Reported measurements

[lab-measured] NaB6H6 (P21/c, 52 atoms per cell, 293 K, diffraction): unit cell volume = 523.3 Å³, or 10.06 Å³ per atom
[lab-measured] LiMgN (MgAgAs type, F-43m, 12 atoms per cell): unit cell volume = 124.6 Å³, or 10.39 Å³ per atom
[lab-measured] Ni31Si12 (γ, Ni31Si12 type, P321, 43 atoms per cell): unit cell volume = 472.6 Å³, or 10.99 Å³ per atom
[lab-measured] Cs2DyCl5 (Pnma, 32 atoms per cell, diffraction): unit cell volume = 1091 Å³, or 34.08 Å³ per atom
[lab-measured] Sr2MnSi2O7 (melilite, tetragonal, P-421m, 24 atoms per cell, 10 K, neutron powder diffraction): unit cell volume = 339.6 Å³, or 14.15 Å³ per atom
[lab-measured] C3H7O2N (P212121, 52 atoms per cell, 296 K, diffraction): unit cell volume = 429.4 Å³, or 8.26 Å³ per atom
[lab-measured] PdCd (P4/mmm, 2 atoms per cell, 296 K, powder XRD): unit cell volume = 33.31 Å³, or 16.65 Å³ per atom
[lab-measured] CoAl2O4 (spinel, Fd-3m, Z = 8): unit cell volume = 527.5 Å³, or 9.42 Å³ per atom
[lab-measured] FeSi (B20, P213, 8 atoms per cell): unit cell volume = 92.16 Å³, or 11.52 Å³ per atom
[lab-measured] YFe2 (C15, Fd-3m, 24 atoms per cell): unit cell volume = 400.3 Å³, or 16.68 Å³ per atom
[lab-measured] Nb3Au (W3O type (cP8), Pm-3n, Z = 2, polycrystal, X-ray diffraction): unit cell volume = 141.5 Å³, or 17.69 Å³ per atom
[lab-measured] PbO (P4/nmm, Z = 2, 2 K, diffraction): unit cell volume = 78.58 Å³, or 19.64 Å³ per atom